With r2SCAN+rVV10, we obtain for RbGdBeS3 (Cmcm) an antiferromagnetic-to-paramagnetic transition temperature of 4.1 K, a mean-field transition temperature T_MF of 9.8 K, a Θ_CW of -9.5 K, a total magnon bandwidth W_mag of 0.73 meV and a spin-wave velocity along the fastest direction of 0.42 km s⁻¹. Calculations on BaLaCuTiO6 (Pmma) with DFT (r2SCAN) (remark: With all its spins parallel, the crystal lies 88 meV per spin above this order in r2SCAN, which is far less than in the model. So its spins don't follow the model, and none of these values can be relied on) yield an antiferromagnetic-to-paramagnetic transition temperature of 519 K, a mean-field transition temperature T_MF of 870 K, a Θ_CW of -714 K, a total magnon bandwidth W_mag of 637 meV and a spin-wave velocity along the fastest direction of 170 km s⁻¹. Calculations on Cu2CoO3 (Pmmn) with DFT (r2SCAN) yield an antiferromagnetic-to-paramagnetic transition temperature of 179 K, a mean-field transition temperature T_MF of 371 K, a Θ_CW of -179 K, a total magnon bandwidth W_mag of 347 meV and a spin-wave velocity along the fastest direction of 50 km s⁻¹. Calculations on RhCu2 (P-3m1) with DFT (r2SCAN) yield an antiferromagnetic-to-paramagnetic transition temperature of 132 K, a mean-field transition temperature T_MF of 170 K, a Θ_CW of 161 K and a total magnon bandwidth W_mag of 310 meV. Calculations on Fr2RbMnO4 (Imm2) with r2SCAN+U yield an antiferromagnetic-to-paramagnetic transition temperature of 0.71 K, a mean-field transition temperature T_MF of 2.0 K, a Θ_CW of -0.49 K, a total magnon bandwidth W_mag of 0.73 meV and a spin-wave velocity along the fastest direction of 0.37 km s⁻¹. Calculations on K2NiBr5 (P4/mmm) with DFT (r2SCAN) yield an antiferromagnetic-to-paramagnetic transition temperature of 317 K, a mean-field transition temperature T_MF of 537 K, a total magnon bandwidth W_mag of 430 meV, a spin-wave velocity along the fastest direction of 200 km s⁻¹ and a lowest spin-wave speed c_min of 110 km s⁻¹. Calculations on Ag3OsBr2F6 (C2/m) with DFT (r2SCAN) yield an antiferromagnetic-to-paramagnetic transition temperature of 5.0 K, a mean-field transition temperature T_MF of 7.5 K, a Θ_CW of -9.7 K, a total magnon bandwidth W_mag of 1.5 meV, a spin-wave velocity along the fastest direction of 0.94 km s⁻¹ and a lowest spin-wave speed c_min of 0.51 km s⁻¹. Calculations on NiAsF (P21) with DFT (r2SCAN) yield an antiferromagnetic-to-paramagnetic transition temperature of 355 K, a mean-field transition temperature T_MF of 556 K, a Θ_CW of -87 K, a total magnon bandwidth W_mag of 320 meV and a spin-wave velocity along the fastest direction of 84 km s⁻¹. With r2SCAN+rVV10, we obtain for C10H8CoN6O4S2 (P-1) an antiferromagnetic-to-paramagnetic transition temperature of 25 K, a mean-field transition temperature T_MF of 58 K, a Θ_CW of -58 K and a total magnon bandwidth W_mag of 10 meV. Experiment gives Fe(SO4)F (C2/c) a Curie-Weiss temperature of -194 K (fitted from 200 to 300 K, from the magnetic susceptibility, on a powder). Experiment gives Fe(SO4)F (phase not stated) a Néel temperature of 100 K. With r2SCAN+U, we obtain for tavorite-type iron fluorosulfate (P-1) an antiferromagnetic-to-paramagnetic transition temperature of 104 K, a mean-field transition temperature T_MF of 205 K, a Θ_CW of -230 K, a total magnon bandwidth W_mag of 22 meV, a spin-wave velocity along the fastest direction of 11 km s⁻¹ and a lowest spin-wave speed c_min of 3.6 km s⁻¹.